Researchers measured NiZn (tetragonal, P4/mmm, 2 atoms per cell) and found that its conventional cell volume is 24.3 Å³.
When KBr (fcc, Fm-3m, 8 atoms per cell, 298 K) is measured, the conventional cell volume is 287.3 Å³.
Researchers measured Mg12Nd (tetragonal, I4/mmm, Z = 2) and found that its conventional cell volume is 625.9 Å³.
When CoH12Br2O14 (P-3m1, Z = 1, 296 K, diffraction) is measured, the conventional cell volume is 305.3 Å³.
Researchers measured ZrNiSn (half-Heusler, F-43m, 12 atoms per cell, single crystal, 300 K, X-ray diffraction) and found that its conventional cell volume is 227.3 Å³.
When C7H7Cl5Ru (P-1, Z = 2, 173 K, diffraction) is measured, the conventional cell volume is 553 Å³.
Researchers measured UAs2 (Cu2Sb type (C38), P4/nmm, 6 atoms per cell, X-ray powder diffraction) and found that its conventional cell volume is 126.9 Å³.
Researchers measured BaZrO3 (perovskite, Pm-3m, Z = 1) and found that its conventional cell volume is 73.03 Å³.
Researchers measured Yb2Ru2O7 (Fd-3m, Z = 8, neutron diffraction) and found that its conventional cell volume is 1023 Å³.
Researchers measured AgMo3P3O16 (P-1, Z = 2, diffraction) and found that its conventional cell volume is 600.2 Å³.
When Ho2Mn2O7 (Fd-3m, 88 atoms per cell) is measured, the conventional cell volume is 972.1 Å³.
Researchers measured KTaO3 (cubic perovskite, Pm-3m, Z = 1) and found that its conventional cell volume is 63.52 Å³.